First-principles data

| Compound | Space group | Case | Method | Remark | Result | lab value |
|---|---|---|---|---|---|---|
| SrZnO | P-3m1 | - | the learned potential PET-MAD, at its own relaxed structure and not DFT's | - | MLIP-relaxed volume 23.43 A^3/atom; MLIP formation energy (MLIP-relaxed structures) -1.427 eV atom⁻¹; formation energy with respect to competing phases, with relaxations and energies from the same ML interatomic potential 585 meV per atom | - |
| CaCo4P2 | P42/mnm | - | r²SCAN | - | spectral reflectance R(λ) at 450 nm 52 %; spectral reflectance R(λ) at 550 nm 52 %; spectral reflectance R(λ) at 633 nm 57 %; spectral reflectance R(λ) at 650 nm 58 % | - |
| SrBiFeNbO6 | R3 | - | GGA-PBEsol | - | magnetization M 0.40 μ_B/atom | - |
| CdHgS2 | I-42d | - | HSE | - | atomic volume 25.7 A^3/atom | - |
| KAt | Fm-3m | - | r2SCAN+rVV10 shifted to the HSE06 gap | - | photon energy at which the direct absorption coefficient reaches 10 μm⁻¹ 4.80 eV; linear absorption coefficient (direct transitions, 589 nm) 0.00 per μm; theoretical maximum power conversion efficiency of a 0.5 μm thick solar cell from direct absorption 0.0 % | - |
| Sc6NiTe2 | P-62m, hexagonal | - | r²SCAN | - | saturation magnetic polarisation Js 0.041 T; degree of spin polarisation at the Fermi energy -19 % | - |
| Ca2ZnSbN | P4/mmm | - | r²SCAN | - | modulus of rigidity (G) 49.7 GPa; elastic modulus 121 GPa; Poisson's coefficient ν 0.21; ρ_calc 4.66 g/cm3; bulk modulus B 69.3 GPa; elastic anisotropy (universal index) 0.33 | - |
| scandium metaphosphate | Cc, monoclinic | n-type carriers | HSE06 with spin–orbit coupling | The electrons are so heavy that they may hop rather than move in bands, which the calculation assumes | S at carrier concentration 1e+18 cm⁻³ and T = 300 K -688 μV/K; S at carrier concentration 1e+19 cm⁻³ and T = 300 K -490 μV/K; S at carrier concentration 1e+20 cm⁻³ and T = 300 K -293 μV/K; S at carrier concentration 1e+21 cm⁻³ and T = 300 K -109 μV/K | - |
| FeCo2B(122) | Pnma, orthorhombic | - | r²SCAN | - | electron work function 4.68 eV | - |
| Na2Co5Mo4O16Cl4 | P-1, triclinic | - | r2SCAN+U | - | 44 component of the elastic stiffness tensor in Voigt notation 23.8 GPa; 55 component of the elastic stiffness tensor in Voigt notation 26.0 GPa; 66 component of the elastic stiffness tensor in Voigt notation 21.7 GPa; 14 component of the elastic stiffness tensor in Voigt notation -3.7 GPa; 15 component of the elastic stiffness tensor in Voigt notation -1.6 GPa; 16 component of the elastic stiffness tensor in Voigt notation -2.9 GPa | - |
| Mg3Ag5In | P63/mcm, hexagonal | - | r²SCAN | - | enthalpy of formation -0.12 eV atom⁻¹ | - |
| Ba2Rh2Al | R-3m, rhombohedral | - | r2SCAN+SOC | - | density of electronic states g(E) within roughly 0.2 eV on either side of the Fermi level 0.655 states/eV per atom | - |
| Eu2SnS4 | Pbam, orthorhombic | - | r2SCAN+rVV10 | - | modulus of rigidity (G) 34.3 GPa; elastic modulus 87.1 GPa; Poisson's coefficient ν 0.27; ρ_calc 5.47 g/cm3; bulk modulus B 63.3 GPa; elastic anisotropy (universal index) 0.17 | Eu2SnS4 (orthorhombic): density 4.95 g/cm³ (calculated from X-ray cell) |
| rutile-type iridium oxide | - | - | r²SCAN | - | highest phonon energy ħω_max 96 meV | - |
| La3Co3Sb | P21/m | - | r²SCAN | - | calculated Eg 0.00 eV | - |
| Ag2IF·H2O | P21, monoclinic | - | r²SCAN | signs depend on the cell's orientation | second-order nonlinear coefficient d14 -1.81 pm/V; second-order nonlinear coefficient d16 -0.94 pm/V; second-order nonlinear coefficient d22 -0.91 pm/V; second-order nonlinear coefficient d23 -0.20 pm/V | - |
| Ca3MgSn | Cmcm, orthorhombic | - | r²SCAN | - | width of the photon-energy range with hyperbolic dispersion 0.19 eV; ⟨ε2^inter⟩ (800–2500 nm) 20 | - |
| Ta2V3Sn | P63/mmc, hexagonal | H_i^{0}, pure-element reservoirs, 36-atom supercell | GGA-PBEsol | - | E_f -0.76 eV | - |
| Rb3Bi2NpS6 | C2/m, monoclinic | - | HSE | - | calculated Eg 2.06 eV | - |
| CdSbAs | P3m1, trigonal | - | HSE | - | enthalpy of formation 0.07 eV atom⁻¹ | - |
| Sn on In2AsP(001) | - | - | r2SCAN with HSE06 band edges | this method failed a lab check: a barrier's change between two contacts on one III–V crystal; this method failed a lab check: a barrier's change between two nitrides or other such compounds on Si or Ge | ΦBn -0.316 eV; ΦBp 1.07 eV | - |
| tungstenite (tungsten disulfide) | P63/mmc, hexagonal | +3% [11-20] uniaxial strain | r2SCAN+D3(BJ) | - | atomic volume 18.3 A^3/atom | unstrained WS2 (P63/mmc): volume 17.68 Å³/atom (diffraction) |
| Au4GaBi2Sb | P2/m | - | r²SCAN | - | spectral reflectance R(λ) at 450 nm 81 %; spectral reflectance R(λ) at 550 nm 79 %; spectral reflectance R(λ) at 633 nm 80 %; spectral reflectance R(λ) at 650 nm 80 % | - |
| RbCuTiSe2S | Cmcm | - | r²SCAN | - | magnitude of the Cu quadrupole coupling constant 10.4 MHz; highest Cu NQR frequency 5.61 MHz; Vzz(Ti) -1.58 ×10²¹ V/m²; quadrupole asymmetry parameter for titanium 0.89; magnitude of the Ti quadrupole coupling constant 9.44 MHz; highest Ti NQR frequency 1.85 MHz | - |
| La7GeP5 | C2/m, monoclinic | - | r2SCAN+rVV10 | the magnetic order is undecided | largest local moment 0.06 μ_B; saturation magnetic polarisation Js 0.03 T; magnitude of the spin polarisation P at the Fermi energy 1 % | - |
| Hg3CdS4 | Pmn21, orthorhombic | H_i | r2SCAN+rVV10 with HSE06 band edges | - | trap level Et − Ev (+1/0) 0.89 eV; trap depth Ec − Et (+1/0) 0.00 eV | - |
| melt-quenched amorphous Ge30As26Te39Se5 (at.%) | - | - | r2SCAN+rVV10 | a learned potential made the glass | volumetric mass density 5.238 g/cm3; Young's modulus E 26.3 GPa; mean coordination number (MCN) 2.86; mean bond length 2.593 Å; energy of formation 0.0612 eV atom⁻¹ | - |
| Ge3TaSb23Se43 | R3, rhombohedral | - | r2SCAN+rVV10 | - | calculated band gap of the free-standing monolayer 0.99 eV | - |
| SrBiO2Br | Cmcm, orthorhombic | - | r²SCAN | - | phonon cutoff frequency 583 cm-1; highest zone-centre LO frequency 583 cm-1; DOS-weighted average phonon frequency ωav 221 cm-1; TD derived from the average phonon frequency 424 K; maximum phonon gap 27 cm-1; vibrational energy at 0 K 41.1 meV per atom | - |
| TaV3N4 | Cmm2, orthorhombic | with the lattice vectors of TaNb3N4 | r²SCAN | - | mean nearest-neighbour distance 2.201 Å; average distance from the V site to its 6 nearest neighbors 2.229 Å | - |
| RbPbBiO3 | P21/m | - | r²SCAN | - | effective mass of electrons 0.63 m₀ | - |
| T′-lanthanum cuprate | I4/mmm, tetragonal | - | PET-OMat-S (machine-learned potential) | without LO-TO splitting | highest phonon wavenumber at q = 0 (without LO–TO splitting) 474 cm-1 | La2CuO4 (Cmce): highest zone-centre phonon 684 cm⁻¹ (10 K, infrared reflectance with Kramers-Kronig analysis) |